1. indium gallium phosphide (In₃GaP₄) (P-4m2): PBEsol bulk modulus 70 GPa
2. magnesium cadmium antimonide (Mg₂CdSb₂) (Cm): r²SCAN+rVV10 bulk modulus 33 GPa
3. potassium niobium oxide (KNbO₂) (P6₃/mmc): PET-OMAD-S (machine-learned potential) bulk modulus 143 GPa
4. Gd2CH2 (P-3m1): r2SCAN bulk modulus 93 GPa
5. tantalum niobium boride (TaNb₂B₆) (R-3m): PBEsol bulk modulus 309 GPa
6. O3-RhNaO₂: PET-OMAD-S (machine-learned potential) bulk modulus 124 GPa
7. wurtzite CdSe (P63mc): Stillinger-Weber (force field) bulk modulus 54 GPa [observed: bulk modulus 53 GPa (wurtzite)]
8. VTi₂CN₂ (P3m1): PBEsol bulk modulus 303 GPa
9. TaNbSi (P3m1): PBEsol bulk modulus 171 GPa
10. IrCuAl₂ intermetallic (P4/mmm): PBEsol bulk modulus 180 GPa
11. cubic zirconium carbide: PBEsol bulk modulus 237 GPa [observed: bulk modulus 209 GPa (ultrasonic)]
12. AlCoCu₂ intermetallic (P4mm): MACE-MPA-0 (machine-learned potential) bulk modulus 152 GPa